Tl4YAc3Te8 in R-3m | r²SCAN+rVV10 | calculated band gap E<sub>g</sub> 1.17 eV
ZnZrY<sub>2</sub> in P4/mmm, no. 123 | r2SCAN meta-GGA | DOS at E<sub>F</sub> 0.70 per eV per atom
Bi<sub>2</sub>SnIn<sub>2</sub>Sr in Pmc2<sub>1</sub>, no. 26, 119Sn Mössbauer spectrum | r²SCAN+rVV10 | Sn isomer shift relative to CaSnO<sub>3</sub> or SnO<sub>2</sub> 2.72 mm/s | Sn quadrupole splitting -0.55 mm/s | EFG tensor eigenvalue V<sub>zz</sub> for Sn 6.64 ×10²¹ V/m² | η of the EFG at Sn 0.05
Sr2AlNbO6 in Fm-3m | r2SCAN meta-GGA | rms vibrational amplitude of strontium along a single axis at T = 298 K 0.078 Å | rms vibrational amplitude of aluminum along a single axis at T = 298 K 0.057 Å | rms vibrational amplitude of niobium along a single axis at T = 298 K 0.052 Å | rms vibrational amplitude of oxygen along a single axis at T = 298 K 0.083 Å
Hf<sub>2</sub>O in P-3m1, no. 164 | DFT (PBEsol) | average volume per atom 15.0 Å³ per atom
In<sub>5</sub>AuBa in P4/mmm, no. 123 | r2SCAN meta-GGA | ε<sub>2</sub>^inter(3 eV) 9.2 | ε<sub>2</sub>^inter(5 eV) 3.7
PtPd<sub>3</sub>Y<sub>2</sub>Ge<sub>4</sub> in P-4m2, no. 115 | r2SCAN meta-GGA | bare Drude plasma energy 4.91 eV | smallest principal Drude plasma energy ħω_p 4.06 eV | lowest plasmon excitation energy 15.30 eV | −Re(ε)/Im(ε) at a wavelength of 633 nm 0.64 | solar absorptance α<sub>s</sub> (opaque) 39 % | visible light transmittance of a 10 nm film 41 %
RbN in P-62m, no. 189 | r2SCAN meta-GGA | formation enthalpy -0.02 eV atom⁻¹
hexagonal GaYO<sub>3</sub> in P6<sub>3</sub>cm, no. 185 | r2SCAN meta-GGA | energy separation between the two highest valence bands 0.00 eV
Rh<sub>3</sub>Ge<sub>2</sub> in P-3m1, no. 164 | r2SCAN meta-GGA | G 68 GPa | Young modulus 184 GPa
Ti3P-type Nb3Si in P42/n | r2SCAN meta-GGA | average volume per atom 17.0 Å³ per atom; vs experimental value: volume = 16.95 Å³/atom (diffraction)
Ca2YP2 in P-3m1 | r2SCAN meta-GGA | average volume per atom 29.8 Å³ per atom
Ga<sub>3</sub>PtLa<sub>2</sub> in Pmm2, no. 25 | r2SCAN meta-GGA | ε<sub>2</sub>^inter(3 eV) 9.7 | ε<sub>2</sub>^inter(5 eV) 8.8
Sm2MnTiO6 in P21/c | r²SCAN+U | average phonon frequency of the Sm atoms 132 cm-1 | average phonon frequency of the Mn atoms 208 cm-1 | average phonon frequency of the Ti atoms 317 cm-1 | average phonon frequency of the O atoms 402 cm-1
Ni<sub>2</sub>KO<sub>4</sub> in P-1, no. 2 | r²SCAN+U | DOS effective mass m<sub>d</sub>* of the conduction band 3.1 m_e | effective conduction band density of states (300 K) 1.3e+20 cm⁻³ | E(next same-spin CB) − E(lowest CB) 0.07 eV | hole effective mass m<sub>h</sub>* 5.3 m_e | effective hole mass for density of states calculations 10 m_e | N<sub>v</sub> at 300 K 8.2e+20 cm⁻³
Ga<sub>2</sub>SrO<sub>4</sub> in P2<sub>1</sub>/c, no. 14, point defect Cd<sub>Ga</sub> | r²SCAN, against HSE06's band edges | ionization energy of the deepest defect level, measured from the nearer band edge 2.08 eV | ionisation energy E<sub>A</sub> of the cadmium acceptor measured from the valence-band edge 2.08 eV
SnPb<sub>7</sub>Te<sub>8</sub> in Fm-3m, no. 225 | r²SCAN+rVV10 | average phonon frequency of the Pb atoms 54 cm-1 | average phonon frequency of the Sn atoms 66 cm-1 | average phonon frequency of the Te atoms 84 cm-1
NiW<sub>0.5</sub>Mo<sub>0.5</sub>O<sub>4</sub> in P2/c, no. 13, disordered solid solution | HSE06 hybrid DFT | calculated band gap E<sub>g</sub> 3.48 eV
Ta<sub>5</sub>Si<sub>3</sub>O in P6<sub>3</sub>/mcm, no. 193 | r2SCAN meta-GGA | density 12.96 g/cm³ | cohesive energy 7.13 eV atom⁻¹ | density of states at the Fermi level 0.366 per eV per atom
CoTh in Cmcm, no. 63 | r2SCAN meta-GGA | width of the hyperbolic region 0.00 eV | ⟨ε<sub>2</sub>^inter⟩ (800–2500 nm) 41
LaCa<sub>4</sub>Sr in P4/mmm, no. 123 | r2SCAN meta-GGA | reflectance (λ = 450 nm) 58 % | reflectance (λ = 550 nm) 68 % | reflectance (λ = 633 nm) 68 % | reflectance (λ = 650 nm) 69 %
AuSbO4 in Cc | r²SCAN shifted to the HSE06 gap | n<sub>∞</sub> 2.52 | high-frequency relative permittivity 6.37 | n(589 nm) 3.17 | long-wavelength birefringence 0.218 | Δn(589 nm) 0.640 | photon energy hν at the 1 per micron onset of direct absorption 2.09 eV
HgC<sub>4</sub>N<sub>2</sub>H<sub>4</sub>Br<sub>2</sub> in C2/m, no. 12 | r²SCAN+rVV10 | ratio of bulk to shear moduli (K/G) 2.80 | v<sub>l</sub> 2.62 km s⁻¹ | transverse wave speed c<sub>T</sub> 1.29 km s⁻¹ | Debye sound velocity v<sub>D</sub> 1.45 km s⁻¹ | characteristic Debye temperature Θ 179 K | minimum lattice thermal conductivity κ<sub>min</sub> 0.50 W m-1 K-1
YRuSb in Pnma | r2SCAN meta-GGA | Y-4d N(E<sub>F</sub>) per eV per Y atom 0.34 | Ru-4d N(E<sub>F</sub>) per eV per Ru atom 0.53 | Sb-5s N(E<sub>F</sub>) per eV per Sb atom 0.017 | Sb-5p N(E<sub>F</sub>) per eV per Sb atom 0.16